Calculated properties

Calculations on MgCdHgTe3 (Imm2) with DFT-LDA yield a V/N of 32.8 Å3/atom. Calculations on Pt3Ni3Pb2 (No. 115) with GGA-PBEsol yield a V/N of 15.1 Å3/atom. Calculations on BaCu2Se2 (I4/mmm) with GGA-PBEsol yield a V/N of 20.7 Å3/atom. Experimentally, BaCu2Se2 (I4/mmm) has a volume of 21.52 Å³/atom (diffraction). Calculations on ordered Sn0.5Ge0.25Si0.25 (No. 115) (+2.4% biaxial strain in the (001) plane) with GGA-PBE yield a V/N of 29.6 Å3/atom. With Stillinger-Weber (force field), we obtain for ordered Zn0.25Hg0.75Se (No. 215) a V/N of 26.7 Å3/atom. With PET-OMAD-S (machine-learned potential), we obtain for B2 AgCd a V/N of 18.1 Å3/atom. Measurements on it find a volume of 18.46 Å³/atom (diffraction). With PBE+rVV10L, we obtain for B2 ScRu a V/N of 16.4 Å3/atom. Experiment gives it a volume of 16.43 Å³/atom (diffraction). With GFN1-xTB (tight binding), we obtain for In3Ga2AlN6 (No. 156) (-3% uniaxial strain along [11-20]) a V/N of 14.8 Å3/atom. With rSCAN, we obtain for RbKTe (No. 216) a V/N of 48.9 Å3/atom. Calculations on Ba2SnTeO6 (No. 225) with r2SCAN+rVV10 yield a V/N of 14.9 Å3/atom. Calculations on TlSbTe2 (R-3m) with HSE06+D3 yield a V/N of 31.5 Å3/atom. In experiments on it, the volume is 32.93 Å³/atom (diffraction). With GGA-PBE, we obtain for ordered ZnS0.5Te0.5 (No. 160) (+2.25% biaxial strain in the (0001) plane) a V/N of 25.2 Å3/atom.